Calculated properties

Experimentally, AgHgSBr (Pmma) has a volume of 26.49 Å³/atom (diffraction). According to HSE06+D3, AgHgSBr (Pmma, orthorhombic) has a mean atomic volume of 25.9 Å^3/atom.
According to r2SCAN meta-GGA, TiCu<sub>2</sub>P<sub>2</sub> (P-3m1, trigonal) has a ρ of 5.52 g/cc, an energy above the lowest-energy combination of other phases of -5 meV atom⁻¹, an E<sub>coh</sub> of 4.45 eV atom⁻¹ and a DOS at the Fermi level of 0.18 per eV per atom.
According to r2SCAN meta-GGA, TbScS3 (R32) (remark: 4f levels left out) has a calculated bandgap energy of 2.33 eV.
As measured, unstrained CoLiO2 (R-3m) has a highest zone-centre phonon of 594 cm⁻¹ (powder, Raman mapping). According to DFT (PBEsol), HT-CoLiO2 (+1.5% isotropic strain within the (0001) plane) (remark: without LO-TO splitting) has a highest Γ-point phonon frequency of 575 1/cm.
According to DFT (PBE), YCdSbTe (P3m1, trigonal) has a ρ of 5.66 g/cc, an energy above the lowest-energy combination of other phases of 62 meV atom⁻¹ and an E<sub>coh</sub> of 3.29 eV atom⁻¹.
According to DFT (PBEsol), VNbCN (R3m) has an electrical resistivity at 300 K of 52.0 micro-ohm cm.
Experimentally, BN (F-43m) has a volume of 5.91 Å³/atom (diffraction). According to rev-vdW-DF2, BN (P-6m2, hexagonal) (initial structure: P-6m2) has a mean atomic volume of 8.9 Å^3/atom.
According to HSE06 hybrid DFT, Ba2CaMoO6 (Fm-3m) has a calculated direct gap E<sub>g</sub>^dir of 3.51 eV.
According to r2SCAN meta-GGA, RuP<sub>2</sub>S<sub>2</sub> (Cmce, orthorhombic) has a mean atomic volume of 16.4 Å^3/atom.
At the r2SCAN meta-GGA level, Fe<sub>2</sub>SiS<sub>4</sub> (Fd-3m, cubic) shows a ρ of 3.65 g/cc, an energy above the lowest-energy combination of other phases of 93 meV atom⁻¹ and an E<sub>coh</sub> of 4.23 eV atom⁻¹.
Experimentally, Nb3Sb (Pm-3n) at ambient pressure has a volume of 18.24 Å³/atom (diffraction). At the MACE-MPA-0 (machine-learned potential) level, Nb3Sb (Pm-3n) (at 9 GPa) shows a mean atomic volume of 18.1 Å^3/atom.
At the r2SCAN+rVV10 level, Na<sub>4</sub>CaBi<sub>2</sub> (R3m, rhombohedral) shows a ρ of 4.32 g/cc and an E<sub>coh</sub> of 2.32 eV atom⁻¹.